{"compound": "Na2FeAlSi4O12", "space_group": "C2", "method": "r²SCAN+U", "E above hull [meV/atom]": 1, "density [g/cm3]": 3.46}
{"compound": "Ta₅Ru", "space_group": "P4/mmm", "method": "r2SCAN", "absorption cross section per unit volume of a small sphere in water from 400 to 700 nm [μm²/μm³]": 13, "absorption cross section per unit volume of a small sphere in water from 700 to 1350 nm [μm²/μm³]": 4.2}
{"compound": "Pb₂BeCd₃Se₆", "space_group": "P3m1", "method": "B3LYP", "computed energy band gap [eV]": 1.8}
{"compound": "FeIn2Si", "space_group": "P4/nmm", "method": "r2SCAN", "largest local moment [μB]": 1.88, "spontaneous magnetization [T]": 0.00, "modulus of the electron spin polarization P(EF) [%]": 0.00, "E(lowest non-FM order) − E(FM) [meV per magnetic atom]": -128}
{"compound": "AgInHfTe3", "space_group": "Cmcm", "method": "r²SCAN+rVV10", "E above hull [meV/atom]": 111, "E_coh [eV/atom]": 3.86, "density [g/cm3]": 7.70, "SOC-corrected formation energy [eV/atom]": -0.517}
{"compound": "C₈H₁₂NO₅PS₂", "space_group": "P2₁/m", "method": "r²SCAN + SOC", "valence-band spin splitting [meV]": 0.00, "k-linear spin-splitting coefficient of the valence band [eV Å]": 0.00, "magnitude of the conduction-band spin splitting [meV]": 0.00, "spin-splitting strength α in the conduction band [eV Å]": 0.00}
{"compound": "C6H4N3Cl", "space_group": "P-1", "method": "HSE06", "computed energy band gap [eV]": 3.7}
{"compound": "CdGa₄Sb₄S", "space_group": "R3m", "system": "T/K = 300", "method": "r²SCAN+rVV10", "100 × F_cubic/F_harmonic at classical thermal displacements": 18, "percent of heat-carrying phonon scattering due to four-phonon processes": 17, "percentage of lattice thermal conductivity from wave-like tunnelling": 1}
{"compound": "SnSbTe3", "space_group": "P21/m", "method": "r²SCAN+rVV10", "average DOS within approximately ±0.2 eV of the Fermi level [states/eV per atom]": 0.468}
{"compound": "tetragonal Ag₂BaGeS₄(001) on a half-Heusler NdPdBi(100) substrate", "method": "r²SCAN+rVV10", "interfacial work of separation [J m⁻²]": 1.21, "shortest interatomic distance across the interface [angstrom]": 2.66, "interface dipole barrier [eV]": 0.43}
{"compound": "La₁₂ZnSi₅", "space_group": "Immm", "method": "r2SCAN", "ε2 at 0.5 eV excluding the intraband (Drude) term": 73, "ε2 at 0.75 eV excluding the intraband (Drude) term": 53, "ε2 at 1 eV excluding the intraband (Drude) term": 36, "ε2 at 1.25 eV excluding the intraband (Drude) term": 34, "ε2 at 1.5 eV excluding the intraband (Drude) term": 26, "ε2 at 2 eV excluding the intraband (Drude) term": 21}
{"compound": "HfZr₂TiO₈", "space_group": "C222", "system": "-3% biaxial strain parallel to (010)", "method": "DSH", "computed energy band gap [eV]": 6.3}
{"compound": "ScAuSn", "space_group": "P6̄m2", "method": "HSE06", "average DOS within approximately ±0.2 eV of the Fermi level [states/eV per atom]": 0.374, "mean Fermi speed [10⁵ m/s]": 6.735}
{"compound": "Zr2O", "space_group": "P-3m1", "method": "PBEsol", "lowest optical-branch frequency at the BZ center (negative for an imaginary mode) [cm⁻¹]": 107.2}
{"compound": "Ba₃Mg₂Cu₂Sb₄", "space_group": "P3̄m1", "system": "negative charge carriers (e⁻)", "method": "HSE06 + SOC", "Seebeck coefficient S at T = 600 K and doping concentration 1e+18 cm⁻³ [μV K⁻¹]": -549, "Seebeck coefficient S at T = 600 K and doping concentration 1e+19 cm⁻³ [μV K⁻¹]": -476, "Seebeck coefficient S at T = 600 K and doping concentration 1e+20 cm⁻³ [μV K⁻¹]": -282, "Seebeck coefficient S at T = 600 K and doping concentration 1e+21 cm⁻³ [μV K⁻¹]": -110}
{"compound": "AgBiSnSe₄", "space_group": "Imma", "method": "r²SCAN+rVV10", "DOS-weighted average of E − EF over occupied Sn 5s states [eV]": -7.91, "5p orbital population per Sn atom (occupied states)": 2.0, "4p orbital population per Se atom (occupied states)": 4.6, "DOS-weighted average of E − EF over occupied Se 4p states [eV]": -2.51}
{"compound": "Sr₄Rh₂Ga₃", "space_group": "C2/m", "method": "r2SCAN", "reflectance at 450 nm [%]": 42, "reflectance at 550 nm [%]": 46, "reflectance at 633 nm [%]": 54, "reflectance at 650 nm [%]": 56}
{"compound": "TiCo₄Ge₆", "space_group": "I4̄2m", "method": "r2SCAN", "product of resistivity and electron mean free path along the least favourable axis [×10⁻¹⁶ Ω m²]": 28.1}
{"compound": "LaIrCd", "space_group": "Cmcm", "method": "r2SCAN", "unscreened Drude plasma energy [eV]": 3.84, "lowest principal unscreened plasma frequency [eV]": 2.36, "lowest plasmon frequency [eV]": 11.48, "solar absorptance αs (opaque) [%]": 42, "visible light transmittance of a 10 nm film [%]": 22, "spectral width of the hyperbolic regime [eV]": 0.00}
{"compound": "Mg3AsP", "space_group": "P21/m", "method": "HSE06", "computed minimum vertical gap between the valence and conduction bands [eV]": 2.23, "computed band gap including spin-orbit coupling [eV]": 2.16}
{"compound": "CsZnSnBr₅", "space_group": "C2/c", "method": "r²SCAN+rVV10", "cell volume per atom [A^3/atom]": 37}
{"compound": "La₃Cu₂Ga₄", "space_group": "Cm", "method": "r2SCAN", "computed energy band gap [eV]": 0.0}
{"compound": "MgAl₂Se₂S₂", "space_group": "R3̄m", "method": "r²SCAN+rVV10", "cell volume per atom [A^3/atom]": 22}
{"compound": "Hf₂TiSe₆", "space_group": "R3̄", "system": "-3% biaxial strain parallel to (0001)", "method": "r²SCAN+D3(BJ)", "lowest optical-branch frequency at the BZ center (negative for an imaginary mode) [cm⁻¹]": 61.67}
{"compound": "α-SrCN2", "space_group": "Pnma", "system": "La on Sr's site, in the growth that favours it most", "method": "r²SCAN with HSE06 band edges", "E_form at the VBM (q = +1) [eV]": -2.77, "E_form at the VBM (q = -1) [eV]": 5.35}
{"compound": "NbSe₄", "space_group": "P4/mcc", "method": "r2SCAN", "density of states at the Fermi level [per eV per atom]": 0.23}
{"compound": "Sc₂O₂S", "space_group": "P6₃/mmc", "system": "Mg_Sc defect, growth conditions giving the lowest defect formation energy", "method": "r²SCAN with HSE06 band edges", "E_form at the VBM (q = 0) [eV]": 1.64, "E_form at the VBM (q = -1) [eV]": 1.70}
{"compound": "SrCaO₂", "space_group": "I4₁/amd", "system": "Co_Ca defect", "method": "r²SCAN with HSE06 band edges", "E(+3/+2) - E_VBM [eV]": 0.12, "E_CBM - E(+3/+2) [eV]": 4.90, "E(+2/+1) - E_VBM [eV]": 0.79, "E_CBM - E(+2/+1) [eV]": 4.23, "E(+1/0) - E_VBM [eV]": 2.00, "E_CBM - E(+1/0) [eV]": 3.02}
{"compound": "Ag2SnSe2S", "space_group": "Cmc21", "method": "r²SCAN+rVV10", "mean on-site force constant Φii of Ag [N/m]": 48, "mean on-site force constant Φii of Sn [N/m]": 187, "mean on-site force constant Φii of Se [N/m]": 117, "mean on-site force constant Φii of S [N/m]": 115}
{"compound": "MoTe₂", "space_group": "P6̄m2", "lab value": "MoTe2 (P63/mmc): volume 24.96 Å³/atom (diffraction)", "method": "r²SCAN+rVV10", "cell volume per atom [A^3/atom]": 28}
{"compound": "Sr₃CoN₃", "space_group": "P6₃/m", "system": "Va_N (q = 0) defect", "method": "r2SCAN", "change in net magnetic moment per vacancy [μB]": 1}
{"compound": "Ba2AgGa2", "space_group": "C2/m", "method": "r2SCAN", "K0 [GPa]": 27}